Calculated properties

When α-GeSe in Pnma (+0.5% uniaxial strain along [010]) is calculated with r²SCAN+rVV10, the V/N is 23.8 Å3/atom. As measured, unstrained GeSe (Pnma) has a volume of 22.57 Å³/atom (diffraction). We ran r²SCAN+rVV10 on monoclinic IrSb₂ in P2₁/c, #14 and found that its net magnetic moment μ is 0.00 μB per atom. When monoclinic BaGdKMo₃O₁₂ in C2, #5 is calculated with r²SCAN, the net magnetic moment μ is 0.00 μB per atom. We ran PBEsol on tetragonal ordered CdS₀.₂Te₀.₈ in I4̄, #82 (+2.25% shear strain between [001] and [110]) and found that its lowest ω_opt(Γ) (< 0 if imaginary) is 40.54 cm⁻¹. When orthorhombic Al₅Cu₅La₂ in Pmmm, #47 is calculated with r²SCAN, the ρλ product along the least favorable axis is 17.8 ×10⁻¹⁶ Ω m². We ran r²SCAN on tetragonal Au₅Sc₃ in P4/mmm, #123 and found that its V/N is 18.6 Å3/atom. We ran r²SCAN+U on monoclinic CoLiO₄P in C2/c, #15 and found that its E_hull is 0.0 meV atom⁻¹ and its density is 3.89 g/cm3. We ran r²SCAN on rhombohedral In₆O₁₂W in R3̄, #148 and found that its mh* (Fröhlich model) is 11 m₀ and its Frohlich mass (electron) is 0.27 m₀. When PbFeO(BO3) in Pnma is calculated with HSE06 (remark: in its own antiferromagnetic order), the net magnetic moment μ is 0.00 μB per atom. We ran r²SCAN on orthorhombic Au₅Cs₇H₂ in Immm, #71 and found that its number of 5p electrons per cesium atom in filled states is 6.0, its occupied Cs 5p band center relative to the Fermi level is -10.96 eV, its number of 5d electrons per gold atom in filled states is 9.9, its occupied Au 5d band center relative to the Fermi level is -4.30 eV, its number of 1s electrons per hydrogen atom in filled states is 1.4 and its occupied H 1s band center relative to the Fermi level is -5.94 eV. We ran r²SCAN on trigonal CuGa₂Sc₃ in P3̄m1, #164 and found that its compression modulus is 89 GPa. When tetragonal TaTi in P4/mmm, #123 is calculated with r²SCAN-L, the electronic density of states near the Fermi level (within about 0.2 eV) is 2.072 states/eV per atom and the mean Fermi velocity ⟨vF⟩ is 3.582 10⁵ m/s. We ran HSE06 on the complex formed by a substitutional Se atom and a substitutional S atom in Si-I and found that its association energy (energy cost of separating the pair) for EF at the VBM is 0.97 eV, its association energy (energy cost of separating the pair) for EF at midgap is 2.05 eV, its association energy (energy cost of separating the pair) for EF at the CBM is 2.08 eV and its association energy (energy cost of separating the pair) for neutral defects is 2.08 eV. When hexagonal CoIr₂Sc₃Sn₃ in P6̄2m, #189 is calculated with r²SCAN, the Sc-3d N(EF) per eV per Sc atom is 0.39, the Co-3d N(EF) per eV per Co atom is 0.39, the Ir-5d N(EF) per eV per Ir atom is 0.21, the Sn-5s N(EF) per eV per Sn atom is 0.009 and the Sn-5p N(EF) per eV per Sn atom is 0.21. When the (110) surface of MoGaO4 in I41md (9.2 Å film) is calculated with optB88-vdW, the net magnetic moment μ is 0.14 μB per atom. When orthorhombic Co₆CuPd in Pmm2, #25 is calculated with PET-OMat-S (machine-learned potential), the ΔH_mix relative to Co₃Cu (P6̄m2) and Co₃Pd (P6̄m2) is -12.76 meV atom⁻¹. When CdSb2Se4 in C2/m is calculated with r²SCAN+rVV10, the E_hull is 25 meV atom⁻¹, the cohesion energy is 2.92 eV per atom, the density is 5.61 g/cm3 and the formation energy per atom including spin-orbit coupling is -0.382 eV per atom. We ran HSE06 on a trigonal AgF₆ScZn(0001) slab in P3̄1c, #163 (terminated by a half layer of Ag over 3 F, from the bulk band edges) and found that its VBM depth below vacuum is 7.61 eV. When La2Rh3CuGe4 in P-4m2 is calculated with r²SCAN, the density of states at the Fermi level is 0.63 per eV per atom. When monoclinic O₈V₂W in Cm, #8 is calculated with r²SCAN + spin-orbit coupling, the relaxation-time-normalized electrical conductivity of the undoped crystal at 900 K is 0.00056 ×10¹⁸ per Ω m s. We ran LDA on chalcopyrite CdP₂Sn in I4̄2d, #122 (+1.8% shear strain between [110] and [001]) (remark: doubtful: the gap is so narrow that the bands may be inverted) and found that its hole effective mass (harmonic mean over directions) is 0.073 m₀. We ran r²SCAN + spin-orbit coupling on CB electrons in cubic AlMgRhTi in F4̄3m, #216 (remark: The undoped crystal's own electrons and holes change the coefficient by 10 μV/K or more up to 10¹⁸ per cm³ at 600 K and up to 10¹⁹ at 900 K, and the second set's often at heavier doping and lower temperature too. Those values, of which some even have their sign reversed, hang on the gap, and on giving electrons and holes the same relaxation time. HSE06 gives these bands a gap of 1.11 eV) and found that its Seebeck coefficient S at T = 300 K and doping concentration 1e+18 cm⁻³ is -636 μV/K, its Seebeck coefficient S at T = 300 K and doping concentration 1e+19 cm⁻³ is -438 μV/K, its Seebeck coefficient S at T = 300 K and doping concentration 1e+20 cm⁻³ is -246 μV/K and its Seebeck coefficient S at T = 300 K and doping concentration 1e+21 cm⁻³ is -90 μV/K. When an orthorhombic B₄Ti₃(001) slab in Immm, #71 (terminated by Ti over B) is calculated with r²SCAN, the isotropic surface stress f (tensile positive) is 3.0 N/m. We ran r²SCAN on tetragonal Au₄Sn₃Sr₂Zn in P4̄m2, #115 and found that its reflection dip wavelength λ_dip is 670 nm and its dip reflectivity R_dip is 57 %. We ran r²SCAN+rVV10 on monoclinic Cl₈O₂Se₂Sn in C2/c, #15 and found that its number of 5s electrons per tin atom in filled states is 0.9, its DOS-weighted average of E − E_VBM over occupied Sn 5s states is -7.72 eV, its number of 5p electrons per tin atom in filled states is 1.0, its DOS-weighted average of E − E_VBM over occupied Sn 5p states is -3.32 eV, its number of 2p electrons per oxygen atom in filled states is 4.8 and its DOS-weighted average of E − E_VBM over occupied O 2p states is -2.94 eV. When monoclinic BaFeKMnO₉PV in C2/m, #12 is calculated with r²SCAN+U, the shear modulus μ is 25 GPa and the Young's modulus is 64 GPa. We ran DD-RSH-CAM on a S monovacancy in wurtz-stannite Ag₂CdGeS₄ (site 4b at 0.23 0.83 0.88) (remark: further charges may be stable) and found that its (2+/0) thermodynamic transition level above the valence band edge is 1.01 eV and its (2+/0) thermodynamic transition level below the conduction band edge is 1.26 eV. When tetragonal Ag₂MoTe₄ in I4̄2m, #121 is calculated with rVV10+U, the V/N is 31.8 Å3/atom. We ran r²SCAN on cubic AgCr₄Se₈Zn in F4̄3m, #216 (at 300 K) and found that its heat-carrier mean free path (median) is 130 nm, its κ-weighted median phonon speed is 2.0 km s⁻¹ and its median relaxation time τ of the heat carriers is 40 ps. When a monoclinic AsAuO₄(101̄) slab in C2/c, #15 (terminated by O over O and AuAs, from the bulk band edges) is calculated with r²SCAN, the VBM depth below vacuum is 8.48 eV. We ran r²SCAN+rVV10 on trigonal MgPb₄ in P3̄m1, #164 and found that its net magnetic moment μ is 0.00 μB per atom. We ran rVV10 on C5H10CdN4O4S2 in P212121 (at 2 GPa) and found that its lowest ω_opt(Γ) (< 0 if imaginary) is 39.18 cm⁻¹.